The first ionization energy of Bi is 7.29 eV.

The first ionization energy of the Po atom is 8.42 eV.

The first ionization energy of At is 9.32 eV.

Rn's first ionization energy is 10.75 eV.

For Fr, the first ionization energy is 4.07 eV.

The measured first ionization energy of Ra is 5.28 eV.